CoInTaS3 (P21/m) was studied in r2SCAN, where its V/N equals 20.3 Å^3/atom.
Within r2SCAN+rVV10, C14H28Cu2O20 (P-1) is found to have an average QTAIM charge of Cu of 1.30 e, an average QTAIM charge of H of 0.56 e, an average QTAIM charge of C of 0.48 e and an average QTAIM charge of O of -1.25 e.
The (10-12) surface of 2H-CuInO2 (P63/mmc) (ending in O over CuO, from the bulk band edges) was studied in HSE06, where its E_vac − E_VBM equals 5.65 eV.
FeC6O4Cl2·3H2O (C2/c) was studied in r2SCAN+U+rVV10, where its V/N equals 10.5 Å^3/atom. In the lab, FeC6O4Cl2·3H2O (C2/c) shows a volume of 11.12 Å³/atom (293 K, diffraction).